Computed values

compound; symmetry; functional; remark; top zone-centre optical mode [cm⁻¹]; experiment
Ga2In5As2Sb5; R3m, rhombohedral; PET-OMat-S (machine-learned potential); without LO-TO splitting; 201; -
TaO(PO4); P4/n; r²SCAN; without LO-TO splitting; 1182; -
TiMgO3; Cmcm, orthorhombic; MACE-MPA-0 (machine-learned potential); without LO-TO splitting; 704; TiMgO3 (R-3): highest zone-centre phonon = 714 cm⁻¹ (powder, 293 K, Raman spectroscopy)
In2Co; Fm-3m, cubic; PBEsol; without LO-TO splitting; 187; -
AlZr3C2 MAX phase; P6_3/mmc, hexagonal; r²SCAN; without LO-TO splitting; 597; -
NaO2Cl; Cmcm; r²SCAN; without LO-TO splitting; 830; -
NiTaP; Pnma, orthorhombic; r²SCAN; without LO-TO splitting; 419; -
zinc blende GaP; F-43m, cubic; AM05; without LO-TO splitting; 355; highest zone-centre phonon = 364.8 cm⁻¹ (far-infrared ellipsometry)
PdTa7; Pm-3, cubic; SevenNet-0 (machine-learned potential); without LO-TO splitting; 187; -
Ba4SbAsO; Cmcm, orthorhombic; r2SCAN+rVV10; "has imaginary modes; without LO-TO splitting"; 377; -
Mg2CdS2Se; R3m, rhombohedral; r²SCAN; without LO-TO splitting; 343; -
CsI; P6_3/mmc, hexagonal; PET-OMat-S (machine-learned potential); without LO-TO splitting; 65; CsI (Pm-3m): highest zone-centre phonon = 63.7 cm⁻¹ (give or take 1.7)